Simulation summary

compound & symmetry & system & functional & remark & result & lab value \\
\hline
chalcopyrite ZnSiP2 & - & - & r²SCANh & - & static εr 11 & static permittivity = 11.52 (average over crystal directions) \\
Fe5Co4Ge & C2/m, #12 & (100) slab, 11.5 Å film & DFT (r2SCAN) & - & net magnetization 2.1 Bohr magnetons per atom & - \\
Y4PdAu2Zn & R-3m, #166 & - & DFT (PBEsol) & - & E_f -0.7 eV/atom & - \\
CaLa4Zn & P4/mmm, #123 & - & DFT (r2SCAN) & metallic, and in good metals electrons carry most of the heat & bulk modulus divided by modulus of rigidity 1.56; longitudinal sound velocity 3.05 km s⁻¹; shear wave velocity 1.79 km s⁻¹; vm 1.99 km s⁻¹; θD 180 K; κ_min 0.34 W/(m K) & - \\
YCr4C4 & I4/m & (130) surface, ending in Cr over CrC & DFT (r2SCAN) & - & outward relaxation of surface Cr atoms relative to the slab center -0.04 angstrom & - \\
Sc2PtAg & Fm-3m, #225 & - & DFT (r2SCAN) & - & density of states at the Fermi energy including spin-orbit interaction 0.58 per eV per atom & - \\
SnGe3Si10 & R3m, #160 & +2% biaxial strain in the (0001) plane & DFT (PBEsol) & - & average DOS within approximately ±0.4 eV of the Fermi level 0.088 states/eV per atom; ΔE vs. the undeformed cell 9.152 meV per atom; ⟨σ∥⟩ (tension positive) 3.432 GPa & - \\
Hf3MoB4 & Pm, #6 & - & DFT (r2SCAN) & - & bulk modulus B0 226 GPa & - \\
Pd2Pt4In2B & I4/mmm, #139 & - & DFT (r2SCAN) & - & In NQCC (absolute value) 34.9 MHz; position of the highest-frequency peak in the indium NQR spectrum 5.81 MHz; electric field gradient (EFG) Vzz at boron nuclei 0.71 ×10²¹ V/m²; ηQ(B) 0.00; B NQCC (absolute value) 0.695 MHz; position of the highest-frequency peak in the boron NQR spectrum 0.348 MHz & - \\
TiS & P-6m2, #187 & +1.6% biaxial strain in the (11-20) plane & DFT (r2SCAN) & - & a-axis lattice constant 3.298 angstrom; c-axis length 3.268 angstrom; density 4.370 g cm⁻³; nearest-neighbor distance averaged over all atoms 2.494 angstrom; min. Ti–1NN distance 2.494 angstrom; longest Ti bond length in the first coordination shell 2.510 angstrom & unstrained TiS (P-6m2): a = 3.287, c = 3.21 Å (powder); unstrained TiS (P63/mmc): density = 4.57 g/cm³ (x-ray) \\
Fe2SbCl8 & C2/m, #12 & - & r²SCAN+U+rVV10 & - & n-type DOS effective mass 5.4 m_e; NC (300 K) 3.2e+20 cm⁻³; separation between the lowest conduction band and the next one of the same spin 1.73 eV; effective hole mass 3.8 m_e; mh* (DOS) 6.8 m_e; effective DOS Nv (T = 300 K) 4.4e+20 cm⁻³ & - \\
CaCuGe & Pnma, #62 & - & DFT (r2SCAN) & - & average Bader volume per Ca atom 13.4 Å^3; average Bader volume per Cu atom 18.6 Å^3; average Bader volume per Ge atom 25.0 Å^3 & - \\